crystal & symmetry & system & theory & remark & result & measured \\
\hline
PuLa$_2$Tl$_3$Te$_6$ & C2/m & - & HSE06 & - & theoretical least direct gap 1.42 eV & - \\
Pm6ZnSi2S14 & P3 & - & HSE06 & 4f levels left out & theoretical least direct gap 2.89 eV & - \\
NdPS & Pnma & - & r2SCAN & 4f levels left out & theoretical least direct gap 0.80 eV & - \\
SnMgCu$_2$Te$_4$ & I$\bar{4}$2m & - & HSE06 & - & theoretical least direct gap 0.93 eV; theoretical band gap with spin-orbit coupling 0.71 eV; theoretical least direct gap with spin-orbit coupling 0.71 eV & - \\
CrCo$_3$O$_8$ & C2/m & - & HSE06 & - & theoretical least direct gap 2.12 eV & - \\
antimony(V) oxide & Cmmm & - & HSE06 & - & theoretical least direct gap 2.06 eV; theoretical band gap with spin-orbit coupling 1.29 eV; theoretical least direct gap with spin-orbit coupling 2.06 eV & Sb2O5 (phase not stated): band gap 3.0 eV (anodic passive film on the metal) \\
GaScZn$_3$O$_6$ & R3m & - & HSE06 & - & theoretical least direct gap 3.41 eV; theoretical band gap with spin-orbit coupling 3.39 eV & - \\
C12H15N3S2 & Cc & - & HSE06 & - & theoretical least direct gap 3.85 eV; theoretical band gap with spin-orbit coupling 3.83 eV & - \\
rock-salt cesium fluoride & Fm$\bar{3}$m & using the r²SCAN-relaxed structure & DD-r2SCANH with spin-orbit coupling & - & theoretical least direct gap 10.33 eV & - \\
PaCsGeO$_5$ & C2/c & - & HSE06 & - & theoretical least direct gap 5.04 eV; theoretical band gap with spin-orbit coupling 4.72 eV; theoretical least direct gap with spin-orbit coupling 4.72 eV & - \\
C$_{14}$H$_6$Cl$_2$CuN$_2$O$_8$ & P$\bar{1}$ & - & HSE06 & - & theoretical least direct gap 3.56 eV & - \\
CuAs$_2$Cl & R3m & - & HSE06 & - & theoretical least direct gap 1.77 eV; theoretical band gap with spin-orbit coupling 0.99 eV & - \\
Ca$_2$SrN$_2$ & P$\bar{3}$m1 & - & HSE06 & - & theoretical least direct gap 2.93 eV; theoretical band gap with spin-orbit coupling 2.61 eV & - \\
LiPtInO4 & Imma & - & HSE06 & - & theoretical least direct gap 3.39 eV; theoretical band gap with spin-orbit coupling 3.39 eV; theoretical least direct gap with spin-orbit coupling 3.39 eV & - \\
sodium manganese tin sulfide Na$_{2}$MnSnS$_{4}$ & C2, no. 5 & - & HSE06 & - & theoretical least direct gap 2.47 eV; theoretical band gap with spin-orbit coupling 2.47 eV & NaSn0.5Mn0.5S2 (alloy, trigonal, R-3m): band gap 0.7 eV \\
PaCrBa$_2$S$_6$ & P2$_1$/c & - & r2SCAN & - & theoretical least direct gap 1.64 eV; theoretical band gap with spin-orbit coupling 1.54 eV & - \\
RbMgNpTe3 & Cmcm & - & HSE06 & - & theoretical least direct gap 1.86 eV & - \\
zircon-type ZrSiO$_4$ & - & - & HSE06 & - & theoretical least direct gap 6.77 eV; theoretical band gap with spin-orbit coupling 6.49 eV; density 4.66 g/cm³; energy above competing phases -20 meV/atom & band gap 6.5 eV (body-centred tetragonal, approximate experimental value), density 4.7 g/cm³ (zircon, mineral) \\
potassium erbium copper selenide KEr$_{2}$CuSe$_{4}$ & Cmcm, no. 63 & - & HSE06 & 4f levels left out & theoretical least direct gap 1.97 eV & - \\
HfO2 & P42/nmc & - & r2SCAN & - & theoretical least direct gap 5.34 eV; theoretical band gap with spin-orbit coupling 5.27 eV & HfO2 (monoclinic, P21/c): smallest direct gap 5.61 eV (powder, 300 K, diffuse reflectance); HfO2 (phase not stated): band gap 5.6 eV \\
Cd2Ge3O8 & C2/m & - & r2SCAN & - & theoretical least direct gap 2.52 eV & - \\
Sn$_7$Ti$_3$O$_{20}$ & Cmmm & - & r2SCAN & - & theoretical least direct gap 2.38 eV; theoretical band gap with spin-orbit coupling 2.38 eV & - \\
K$_3$LaP$_2$O$_8$ & P2$_1$/m & - & HSE06 & - & theoretical least direct gap 6.84 eV; theoretical band gap with spin-orbit coupling 6.77 eV & - \\
LuLiK$_2$Sb$_2$ & Ibam & - & r2SCAN+rVV10 & - & theoretical least direct gap 1.41 eV; theoretical band gap with spin-orbit coupling 1.36 eV & - \\
NaCs$_2$AsS$_4$ & C2/m & - & r2SCAN+rVV10 & - & theoretical least direct gap 2.32 eV & - \\
CsMg4B3N6 & C2/m & - & HSE06 & - & theoretical least direct gap 2.33 eV & - \\
NiCo2RhO6 & R3 & - & HSE06 & - & theoretical least direct gap 0.37 eV & - \\
Hg$_2$Cs$_3$Br$_5$Cl$_2$ & I4/mmm & - & HSE06 & - & theoretical least direct gap 1.82 eV; theoretical band gap with spin-orbit coupling 0.64 eV; theoretical least direct gap with spin-orbit coupling 1.63 eV & - \\
NiGa2O4 & Imma & - & HSE06 & - & theoretical least direct gap 3.12 eV; density 6.17 g/cm³; energy above competing phases 5 meV/atom & NiGa2O4 (alloy, Fd-3m): band gap 3.8 eV (film, spectroscopic ellipsometry) \\
GaHo$_3$O$_6$ & Cmc2$_1$ & - & HSE06 & 4f levels left out & theoretical least direct gap 5.47 eV & - \\
Cs3NbTeS3 & Pm & - & HSE06 & - & theoretical least direct gap 2.59 eV & - \\
C$_{12}$H$_8$S$_4$ & P$\bar{1}$ & - & HSE06 & - & theoretical least direct gap 3.26 eV; theoretical band gap with spin-orbit coupling 3.18 eV & - \\